[DFT (r2SCAN)] SrYCu2 in Amm2: E_form = -0.05 eV atom⁻¹
[GAM] PdCo3SiGe3 in Cm (remark: doubtful: it includes the strain energy of another functional's geometry): E_form = -0.15 eV atom⁻¹
[rev-vdW-DF2] CrB-type scandium monosilicide in Cmcm: E_form = -0.86 eV atom⁻¹
[DFT (r2SCAN)] RbMnN2 in Fd-3m: E_form = -0.34 eV atom⁻¹
[r²SCAN+rVV10] KCuPuBr5 in C2/c: E_form = -1.51 eV atom⁻¹
[DFT (r2SCAN)] Ga9Al7O24 in P1: E_form = -2.59 eV atom⁻¹
[optB86b-vdW] PbBi2O4 in P21: E_form = -1.25 eV atom⁻¹
[DFT (r2SCAN)] Na4CdN2 in R-3m: E_form = 0.09 eV atom⁻¹
[DFT (r2SCAN)] Zn2Hg4SSe5 in P3m1: E_form = -0.41 eV atom⁻¹
[vdW-DF3-opt1] MgZnTl2F6 in Fm-3m: E_form = -2.57 eV atom⁻¹
[DFT (r2SCAN)] CsCmO2 in P63/mmc: E_form = -2.68 eV atom⁻¹
[MACE-MPA-0 (machine-learned potential)] MgAlInSiO6 in R3: E_form = -2.61 eV atom⁻¹
[RPBE] defect chalcopyrite mercury selenogallate: E_form = -0.44 eV atom⁻¹
[r²SCAN+U] LaCoO3 in I4/mcm: E_form = -2.52 eV atom⁻¹ [experimental value: LaCoO3 (R-3c): formation enthalpy = -1232 kJ/mol (powder, 298.15 K, acid solution calorimetry)]
[DFT (r2SCAN)] Ti3C in P42/mnm: E_form = -0.48 eV atom⁻¹
[DFT (r2SCAN)] TiPd4Zn3 in I4/mmm: E_form = -0.61 eV atom⁻¹
[DFT (PBEsol)] Mn2Pt2PdNi in P4mm: E_form = -0.13 eV atom⁻¹
[DFT (r2SCAN)] Sr2Au4Zn3Bi in P-4m2: E_form = -0.52 eV atom⁻¹
[DFT (r2SCAN)] CsIn5S8 in C2/m: E_form = -0.90 eV atom⁻¹
[DFT (PBEsol)] HfPd5Zn in P4/mmm: E_form = -0.59 eV atom⁻¹
[r²SCAN+rVV10] Cs3Bi2PuS6 in C2/m: E_form = -1.28 eV atom⁻¹
[r²SCAN+rVV10] Ba2CeUSe6 in P21/c: E_form = -2.01 eV atom⁻¹
[DFT (r2SCAN)] Cu2CdGeTeS3 in Cm: E_form = -0.42 eV atom⁻¹
[HSE06+D3(BJ)] CdI2-type SiS2 in P-3m1 (remark: doubtful: it includes the strain energy of another functional's geometry): E_form = -0.81 eV atom⁻¹ [experimental value: SiS2 (Ibam): formation enthalpy = -250 kJ/mol (298 K, thermochemical tables)]